Simulation summary

MS2 gives NaOsO3 [Pnma] a computed band gap Eg of 0.32 eV. Experiment gives it a band gap of 0.1 eV (extrapolated to 0 K, by optical conductivity).
DFT (r2SCAN) predicts that YIr4Sn3Sb9 [P1] has a computed band gap Eg of 0.35 eV.
hybrid DFT (HSE06) predicts that InSnO2F [P4mm] has a computed band gap Eg of 2.57 eV.
hybrid DFT (HSE06) predicts that LuPtP [P-6m2] has a computed band gap Eg of 0.00 eV.
hybrid DFT (HSE06) gives Sb2InSn [P4/mmm] a computed band gap Eg of 0.00 eV.
hybrid DFT (HSE06) gives a random substitutional alloy of Al0.875Mo0.125N [P6_3mc] a computed band gap Eg of 1.50 eV.
hybrid DFT (HSE06) gives TmScRh2Te2 [P-4m2] (remark: 4f levels left out) a computed band gap Eg of 0.80 eV.
DFT (r2SCAN) predicts that Bi2GeO5 [Cmc2_1] (biaxially strained by -2% in the (100) plane) has a computed band gap Eg of 3.12 eV. In the lab, Bi2GeO5 (orthorhombic, Cmc21) shows an optical gap of 3.35 eV (powder, nanostructure, from absorption edge near 370 nm, nanosheet microflowers, UV-vis diffuse reflectance).
DFT (r2SCAN) gives ordered Hf0.8Zr0.2C [I4/m] a computed band gap Eg of 0.00 eV.
PBE0 predicts that Sm2Ti2O5S2 [I4/mmm] (remark: 4f levels left out) has a computed band gap Eg of 2.71 eV. In experiments on it, the band gap is 2.0 eV.
DFT (r2SCAN) predicts that CaAu2Zn9 [I4_1/amd] has a computed band gap Eg of 0.00 eV.
hybrid DFT (HSE06) predicts that ThPb [I4_1/amd] has a computed band gap Eg of 0.00 eV.
HISS predicts that TaPd [P4/nmm] has a computed band gap Eg of 0.00 eV.
hybrid DFT (HSE06) gives Bi2AuNpO8 [P-1] a computed band gap Eg of 2.19 eV.
DFT (r2SCAN) predicts that Ba2Au5Al5 [Amm2] has a computed band gap Eg of 0.00 eV.
hybrid DFT (HSE06) gives InYSe2 [Cmme] a computed band gap Eg of 0.00 eV.